First-principles data

Nb3V5O20 (space group P4, tetragonal)
functional: HSE06 hybrid DFT
calculated least direct gap: 2.90 eV

CaMg2Bi2 (space group P-3m1)
functional: r2SCAN-L
calculated least direct gap: 1.03 eV

YInBr4 (space group C2/m, monoclinic)
functional: HSE06 hybrid DFT
calculated least direct gap: 2.94 eV
calculated band gap with spin-orbit coupling: 2.91 eV

zinc blende ZnS
functional: PBE0
calculated least direct gap: 3.96 eV
measured: band gap = 3.68 eV (cubic, 298 K)

Ca3(BO3)2 (calcium orthoborate) (space group Pnnm, orthorhombic)
functional: HSE06 hybrid DFT
calculated least direct gap: 6.20 eV

AlPNCl5 (space group P-1, triclinic)
functional: HSE06 hybrid DFT
calculated least direct gap: 5.53 eV
calculated band gap with spin-orbit coupling: 5.50 eV

AgAlTi2O6 (space group P2_1/m, monoclinic)
functional: r2SCAN meta-GGA
calculated least direct gap: 2.47 eV

Cd2PCl2 (space group P2_1/c, monoclinic)
functional: HSE06 hybrid DFT
calculated least direct gap: 2.41 eV
calculated band gap with spin-orbit coupling: 2.33 eV

SrAg2MnV2O8 (space group C2/c)
functional: HSE06 hybrid DFT
calculated least direct gap: 3.23 eV

BaAs2P (space group C2/m, monoclinic)
functional: GW (G0W0@r2SCAN)
calculated least direct gap: 1.62 eV
quasiparticle weight at valence top: 0.76
quasiparticle weight at conduction bottom: 0.78
calculated band gap with spin-orbit coupling: 1.10 eV
calculated least direct gap with spin-orbit coupling: 1.57 eV

Rb2CaBrCl3 (space group Immm, orthorhombic)
functional: HSE06 hybrid DFT
calculated least direct gap: 6.13 eV
calculated band gap with spin-orbit coupling: 5.96 eV

Li4MgPoO6 (space group C2, monoclinic)
functional: HSE06 hybrid DFT
calculated least direct gap: 3.66 eV
calculated band gap with spin-orbit coupling: 3.50 eV
calculated least direct gap with spin-orbit coupling: 3.69 eV

beta-TeO2 (space group Pbca)
functional: HSE06+D3
calculated least direct gap: 3.34 eV
density: 5.89 g/cm³
energy above competing phases: -62 meV/atom
measured: optical gap = 3.7 eV (optical absorption), density = 5.7514 g/cm³ (tellurite, 298 K, X-ray diffraction)

SrAlPuO6 (space group P-31c, trigonal)
functional: HSE06 hybrid DFT
calculated least direct gap: 2.99 eV

Cm2SnS5 (space group Pbam, orthorhombic)
functional: HSE06 hybrid DFT
calculated least direct gap: 0.85 eV
calculated band gap with spin-orbit coupling: 0.79 eV

CsTiCl5 (space group Imm2, orthorhombic)
functional: r2SCAN+rVV10
calculated least direct gap: 2.86 eV